DFT results

r2SCAN+rVV10 run on Ba3GeCl2 (space group C2/m) finished: volume = 36.0 Å³/atom
r2SCAN run on Nb2Mo (space group Cmcm) finished: volume = 17.1 Å³/atom
r2SCAN run on CuIn5 (space group Cmmm) finished: volume = 23.3 Å³/atom
r2SCAN run on Fr2SrF4 (space group I4/mmm) finished: volume = 24.7 Å³/atom
r2SCAN run on Ti6Si2P (space group P-62m) finished: volume = 15.3 Å³/atom
r2SCAN+rVV10 run on C3H5CdNO2S (space group P2_12_12_1) finished: volume = 9.6 Å³/atom; vs experiment: volume = 9.80 Å³/atom (150 K, diffraction)
RPBE run on C16 Zr2Ni (space group I4/mcm) finished: volume = 18.9 Å³/atom; vs experiment: volume = 18.47 Å³/atom (diffraction)
PBEsol run on Fe2Pt3Ni2 (space group Cm) finished: volume = 12.9 Å³/atom
SOGGA11 run on Sc4InAl (space group P-6m2) finished: volume = 23.7 Å³/atom
OFR2 run on TaWAl2 (space group Pm) finished: volume = 15.7 Å³/atom
r2SCAN run on MgZn4S3Se2 (space group R3m) finished: volume = 21.4 Å³/atom
PBEsol run on Nb2SeS (space group Cm), -2% biaxial strain in the (001) plane finished: volume = 15.9 Å³/atom
r2SCAN run on Cu23Ag17 (space group P1) finished: volume = 14.0 Å³/atom
PET-OMat-S (machine-learned potential) run on In3AlP4 (space group R-3m), +1.5% uniaxial strain parallel to [0001] finished: volume = 20.0 Å³/atom
N12 run on HfZrTa4Al2C8 (space group P1) finished: volume = 10.8 Å³/atom
MACE-MPA-0 (machine-learned potential) run on In3Al4P4Bi3 (space group R3m) finished: volume = 27.5 Å³/atom
MACE-MPA-0 (machine-learned potential) run on Hg2Be2SeTe3 (space group P3m1) finished: volume = 28.0 Å³/atom
r2SCAN+rVV10 run on Sr2Pd2Sb3 (space group Cmcm) finished: volume = 25.5 Å³/atom
revTPSS run on rock-salt nickel(II) oxide (remark: not the ground state) finished: volume = 9.2 Å³/atom; vs experiment: volume = 9.11 Å³/atom (diffraction)
HSE06 run on Na2LiSb (space group P6_3/mmc) finished: volume = 25.7 Å³/atom
r2SCAN run on Ca2BiO2(AsO4) (space group Cmc2_1) finished: volume = 14.7 Å³/atom; vs experiment: volume = 14.75 Å³/atom (diffraction)
r2SCAN+U run on Bi3FeMo2O12 (space group C2/c) finished: volume = 13.8 Å³/atom
PBEsol run on Mn3WO6 (space group R-3) (remark: not the ground state) finished: volume = 11.6 Å³/atom; vs experiment: volume = 11.96 Å³/atom (diffraction)
PBEsol run on Cu3AuZn4 (space group P4/mmm) finished: volume = 13.1 Å³/atom